According to DFT-r2SCAN, BaY2PtO5 in P4/mbm (at 600 K) has a lattice thermal conductivity (a) of 1.7 W/(m K), a lattice thermal conductivity (b) of 1.7 W/(m K) and a lattice thermal conductivity (c) of 2.4 W/(m K).
According to PET-OMat-S (machine-learned potential), Ti5Fe in Cmmm has a formation energy of -0.12 eV/atom.
According to r²SCAN+rVV10, SbBO3 in C2/c has an electron mass (along b) of 1.4 m_e, an electron mass (at 9° from c) of 1.4 m_e and an electron mass (at 9° from the normal to the bc plane) of 8.7 m_e.
At the DFT-r2SCAN level, Sc3O2F5 in Pnma (300 K) shows a median free path (heat carriers) of 14 nm, a median speed (heat carriers) of 3.7 km/s and a median lifetime (heat carriers) of 3.3 ps.
At the DFT-HSE06 level, diffusion of interstitial hydrogen in monoclinic zirconium(IV) oxide (charge state +1) (remark: this method missed its lab check) shows a migration barrier (within the (1 0 0) plane) of 0.47 eV.
According to r²SCAN + SOC, GaF3 (gallium(III) fluoride) in Pnma has a valence spin splitting of 0.00 meV, a valence spin splitting coefficient α of 0.00 eV Å, a conduction spin splitting of 0.00 meV and a conduction spin splitting coefficient α of 0.00 eV Å.
At the DFT-r2SCAN level, LaAuAl in P-6m2 shows a reflectance (450 nm) of 47 %, a reflectance (550 nm) of 49 %, a reflectance (633 nm) of 49 % and a reflectance (650 nm) of 51 %.
At the r²SCAN+rVV10 with HSE06 band edges level, Y on Mo's site in 2H-MoS2 in P63/mmc (remark: further charges may be stable) shows a zero phonon line (electron capture at charge 0) of 1.32 eV, a relaxation energy (electron capture at charge 0) of 0.02 eV, an emission peak if radiative (electron capture at charge 0) of 1.30 eV and an emission width at 300 K (electron capture at charge 0) of 0.07 eV.
According to r²SCAN+rVV10, Zr2Se3S3 in Pm (300 K) has a frequency below which heat is carried in 100 nm grains (50%) of 67 cm-1 and a frequency below which heat is carried in 100 nm grains (90%) of 149 cm-1.
According to DFT-r2SCAN, CaPtZnGa2 in Imm2 has a states at Fermi level with spin-orbit coupling of 0.44 per eV per atom.
According to DFT-r2SCAN, Pb2TeO6 in P-31c has a r2SCAN gap without the coupling of 1.51 eV.
According to DFT-r2SCAN, a bismuth dopant on a silicon site in D03 trimanganese silicide (with 12.5% bismuth) (remark: doubtful: the cells may be in different spin or electronic states, so their differences needn't come from the stated change) has a lattice constant a of 5.713 Å, a mean distance from the doped site to its 8 nearest neighbours of 2.597 Å and a change in volume per atom of 7.897 %.
According to DFT-PBEsol, SbGaO2S in P4mm has a shear modulus (Hill average) of 22.49 GPa, a Young's modulus (Hill average) of 63.04 GPa, an elastic constant C11 of 185.6 GPa, an elastic constant C12 of 126.2 GPa, an elastic constant C13 of 59.39 GPa and an elastic constant C33 of 137.2 GPa.
According to DFT-r2SCAN, LaScIn6 in P4/mmm has a states at the Fermi level per eV per atom of its element (La 5d) of 0.56, a states at the Fermi level per eV per atom of its element (La 4f) of 0.17, a states at the Fermi level per eV per atom of its element (Sc 3d) of 0.87, a states at the Fermi level per eV per atom of its element (In 5s) of 0.11 and a states at the Fermi level per eV per atom of its element (In 5p) of 0.29.
According to DFT-r2SCAN, Ca2Au3Ga in Pmm2 has a mean Bader basin volume (Ca) of 13.7 Å³, a mean Bader basin volume (Au) of 28.4 Å³ and a mean Bader basin volume (Ga) of 20.9 Å³.
According to r²SCAN+rVV10, galena (lead monosulfide) in Fm-3m has a mean electron effective mass of 0.19 m_e. Experimentally, it has an electron mass of 0.16 m_e (halite).
At the DFT-r2SCAN level, Bi2O3 (bismuth sesquioxide) in P-3m1 shows a volume of 15.3 Å³/atom. Measurements on Bi2O3 (P-421c) find a volume of 16.88 Å³/atom (diffraction).
At the DFT-HSE06 level, Sc2NAs in R-3m shows a calculated band gap of 0.00 eV.
According to DFT-HSE06, a zirconium dopant on a zinc site in wurtzite zinc monoxide (remark: further charges may be stable) has a transition level above valence band (+2/+1) of 2.40 eV, a transition level below conduction band (+2/+1) of 0.13 eV and a transition level below conduction band (+1/0) of 0.03 eV.
According to r²SCAN+rVV10, Tl2U2ZrSe6 in C2/m has a nearest neighbours (Zr–Se) of 2.73 Å, a nearest neighbours (U–Se) of 2.90 Å and a nearest neighbours (Tl–Se) of 3.24 Å.
At the DFT-r2SCAN level, Sr3Au2Ga9 in Immm shows a resistivity times mean free path along worst axis of 25.1 ×10⁻¹⁶ Ω m².
At the vdW-DF level, NaCdP in P6_3/mmc shows a lowest optical phonon at the zone centre (negative if imaginary) of -75.98 cm⁻¹.
At the r²SCAN+rVV10 level, CrNbSe4S in P2_1/m (600 K) (remark: metallic, and in good metals electrons carry most of the heat; the lattice part leaves out scattering by electrons, so may be too high) shows a lattice thermal conductivity within one 100 nm grain (a) of 0.68 W/(m K), a lattice thermal conductivity within one 100 nm grain (b) of 4.8 W/(m K) and a lattice thermal conductivity within one 100 nm grain (c) of 1.4 W/(m K).
At the r²SCAN with HSE06 band edges level, Al on Hf's site in CaHfS3 in Pnma (remark: further charges may be stable) shows a transition level above valence band (+3/-1) of 0.51 eV and a transition level below conduction band (+3/-1) of 1.83 eV.